Calculated properties

Crystal, Symmetry, System, Functional, Remark, Result, experiment
Cs2KRbCa4Sb4, I4mm, uniaxially strained by -1% along [100], r2SCAN, -, lowest optical-branch frequency at the BZ center (negative for an imaginary mode) 37.42 cm⁻¹; average ε∞ 5.497; mean long-wavelength refractive index 2.345, -
Sr2CuF6, Cmce, "(110) surface, ending in half a plane of F over Sr, from the bulk band edges", r2SCAN, -, surface electron affinity 3.7 eV, -
4H-tin diselenide, -, -, optB86b-vdW, -, net magnetic moment μ 0.0 μB/atom, -
Sn5Te6, R-3m, -, r2SCAN+rVV10, -, CIELAB lightness 85; colour parameter a* -4; C*ab 6, -
HfTe2S6, C2/m, -, r2SCAN+rVV10 shifted to the HSE06 gap, -, n(0) 3.52; optical permittivity ε_opt 12.4; refractive index at a wavelength of 589 nm 4.78; birefringence in the long-wavelength limit 0.857; birefringence Δn at 589 nm 2.012; direct absorption onset at α = 1 μm⁻¹ 1.59 eV, -
BaSr2Ge4, Immm, -, r2SCAN, -, density of states at the Fermi level 0.41 per eV per atom, -
CaMgTi2O6, R3, "Ga substituting for Mg, 1 in 4", HLE17, -, net spin magnetic moment per cell 1 μB; maximum site-projected spin moment 0.177 μB, -
Zn2NCl, Pna2_1, -, r2SCAN, -, electric field gradient Vzz at N -0.63 ×10²¹ V/m²; EFG asymmetry parameter η at the N site 0.56; N quadrupolar coupling constant CQ (absolute value) 0.312 MHz; maximum nitrogen nuclear quadrupole resonance (NQR) frequency 0.277 MHz; electric field gradient Vzz at Cl -4.53 ×10²¹ V/m²; EFG asymmetry parameter η at the Cl site 0.97, -
ordered Ba0.25Ca0.75S, P4/mmm, -, SevenNet-l3i5 (machine-learned potential), -, "elastic stiffness coefficient c44 22.39 GPa; isotropic Poisson ratio (VRH) 0.264; speed of sound (longitudinal, polycrystalline) 5.294 km s⁻¹; polycrystalline shear wave velocity 3.000 km s⁻¹; Debye characteristic temperature from elastic data 333.6 K", -
Ta2Nb6Mo, P-1, -, r2SCAN, -, 5d-projected electron count per Ta site in the occupied bands 3.9; DOS-weighted average of E − EF over occupied Ta 5d states -1.69 eV; 4d-projected electron count per Nb site in the occupied bands 4.2; DOS-weighted average of E − EF over occupied Nb 4d states -1.73 eV; 4d-projected electron count per Mo site in the occupied bands 5.2; DOS-weighted average of E − EF over occupied Mo 4d states -1.94 eV, -
Al2Si2O7, C2/m, -, r2SCAN, -, bulk modulus 183 GPa, -
Fe2Co3Pt2, C2/m, -, r2SCAN, -, mean Bader effective charge QB of Fe 0.50 e; mean Bader effective charge QB of Co 0.25 e; mean Bader effective charge QB of Pt -0.87 e, -
Eu2Co(SO4)2(TeO3)2, P-1, -, HSE06, -, calculated direct gap Eg^dir 1.40 eV, -
K2CuAs, Cmcm, for T = 300 K, r2SCAN+rVV10, -, frequency below which phonons contribute 50% of κL in 100 nm grains 44 cm⁻¹; frequency below which phonons contribute 90% of κL in 100 nm grains 114 cm⁻¹, -
mercuric sulfate, Pmn2_1, -, BLYP, -, E_form -0.8 eV/atom, "formation enthalpy -704.2 kJ/mol (orthorhombic, 298 K)"
K3(B12H12)Cl, R-3m, -, r2SCAN, -, Cl quadrupolar coupling constant CQ (absolute value) 1.39 MHz; maximum chlorine nuclear quadrupole resonance (NQR) frequency 0.694 MHz, -
NdIr2Si2, P4/nmm, -, r2SCAN, -, electrical resistivity at 300 K 41 micro-ohm cm, -
MgHfO3, Pnma, -, r2SCAN, -, "a-axis hole mass mh,a 0.74 m_e; hole effective mass along the b axis 1.0 m_e; hole eff. mass (c direction) 2.2 m_e", -
LiCePo2, R-3m, -, r2SCAN+rVV10, "One compound that might be among its lowest competing phases, Ce10Po19 (structure by analogy, space group P4_2/n, with 58 atoms in its primitive cell), went uncalculated, so the energy above the hull may be too low", energy above hull (E_hull) 1 meV atom⁻¹, -
Ru2Ge3, Pbcn, -, r2SCAN, -, atomic volume 15 Å3/atom, volume 14.68 Å³/atom (diffraction)
Sr2NiPt4Ge3, P-4m2, -, r2SCAN, -, net magnetic moment μ 0.0 μB/atom, -
Ni3PtGa4, R3, -, r2SCAN, -, Ni 3d partial density of states at the Fermi level per eV per Ni atom 0.38; Pt 5d partial density of states at the Fermi level per eV per Pt atom 0.18; Ga 4s partial density of states at the Fermi level per eV per Ga atom 0.041; Ga 4p partial density of states at the Fermi level per eV per Ga atom 0.18, -
Ta3Cr, P4/mmm, -, r2SCAN, -, mean atoms-in-molecules (AIM) basin volume for Ta 17.4 Å^3; mean atoms-in-molecules (AIM) basin volume for Cr 13.6 Å^3, -
AgNi2RuO6, R3, -, r2SCAN+U, -, effective density of states in the valence band at 300 K 1.8e+20 per cm³; VB1–VB2 splitting in the spin channel of the VBM 0.15 eV; energy separation between the spin-up and spin-down valence-band maxima 0.19 eV, -